- ordered Rb0.5K0.5AuSe0.25S0.75 (Imm2, #44): r2SCAN energy of formation -0.88 eV/atom
- TiAlTa2O8 (P2, #3): WC (remark: doubtful: it includes the strain energy of another functional's geometry) energy of formation -2.93 eV/atom
- L21 Co2FeGa: r2SCAN energy of formation -0.25 eV/atom; vs experiment: formation enthalpy = -103.2 kJ/mol (powder, 298 K, high-temperature direct synthesis calorimetry)
- ZnP2 (zinc diphosphide) (I4122, #98): TPSS (remark: doubtful: it includes the strain energy of another functional's geometry) energy of formation -0.16 eV/atom; vs experiment: ZnP2 (tetragonal, P41212): formation enthalpy = -101.7 kJ/mol (298 K)